We ran r2SCAN on cubic KAuBr2 in Pa-3 and found that its density is 4.88 g/cm³, its energy above competing phases is 23 meV/atom and its cohesive energy is 2.81 eV/atom. We ran PBEsol on NiCu2In in F-43m and found that its lowest optical phonon at the zone centre (negative if imaginary) is 151.7 cm⁻¹. We ran PBEsol on trigonal MgZnSe2 in P3m1 and found that its lowest optical phonon at the zone centre (negative if imaginary) is 49.95 cm⁻¹ and its mean electronic relative permittivity is 5.979. We ran r2SCAN+U fit to orders on MnTiO3-II and found that its magnon bandwidth by the fit to orders is 5 meV, its Curie-Weiss temperature by the fit to orders is -118 K, its magnon speed by the fit to orders is 1.3 km/s and its mean-field Néel temperature by the fit to orders is 44 K. Experiment gives it a Curie-Weiss temperature of -175 K (II, high-pressure modification, magnetic susceptibility). Experiment gives MnTiO3 (R-3) a highest magnon energy of 10.7 meV (at 2 K, by inelastic neutron scattering). We ran r2SCAN on tetragonal SrAcCo2O6 in P4/mmm and found that its magnetic moment is 0.52 μB/atom. When orthorhombic SnI2·2H2O in Fmm2 is calculated with rev-vdW-DF2, the density is 3.86 g/cm³. When tetragonal NiGaSi in I4/mmm is calculated with r2SCAN, the magnetic moment is 0.00 μB/atom. We ran PBEsol on cubic BN (-1% biaxial strain in the (111) plane) and found that its theoretical smallest direct gap is 8.684 eV. In the lab, BN (hexagonal (layered), P63/mmc) shows a smallest direct gap of 6.42 eV (film, 300 K, photocurrent excitation spectroscopy). When OsFeNi6 in C2/m is calculated with r2SCAN, the theoretical band gap is 0.00 eV. When tetragonal CoPd2Hg in I4/mmm (double counting: fixed, kelvin: 600) is calculated with PBEsol+DMFT at 600 K with a fixed double counting, the magnetic ions' share of the states at the poorer edge of the gap by DMFT, taken as 0 if there is no gap or a wide band sets it is 0.0 %. When orthorhombic Ba2FeMoO6 in Cmcm is calculated with r2SCAN, the largest atomic moment is 3.68 μB, the magnetisation is 0.00 T, the size of the spin polarisation at Fermi level is 0.0 % and the lead of parallel spins over the best other order is -47 meV per magnetic atom. In the lab, Ba2FeMoO6 (Fm-3m) shows an ordered moment of 4.1 μB (for Fe, 10 K, neutron powder diffraction) and a saturation moment per atom of 0.37 μB (polycrystal, 8 K, SQUID magnetometry). We ran PBE on NaGdF4 in I41/a and found that its magnetic moment is 1.17 μB/atom. We ran r2SCAN on CdSb2O6 in P-31m and found that its formation energy is -1.54 eV/atom. When the point defect Si(P)^{0} (site 3 of 3) in a sheet of SiP (36-atom cell, P-rich) is calculated with PBEsol, the formation energy is 2.10 eV. We ran LDA on La2MgO4 in Cmce and found that its density is 6.63 g/cm³. We ran r2SCAN on orthorhombic Mg2TiO4 in Cmmm and found that its theoretical least direct gap is 3.61 eV.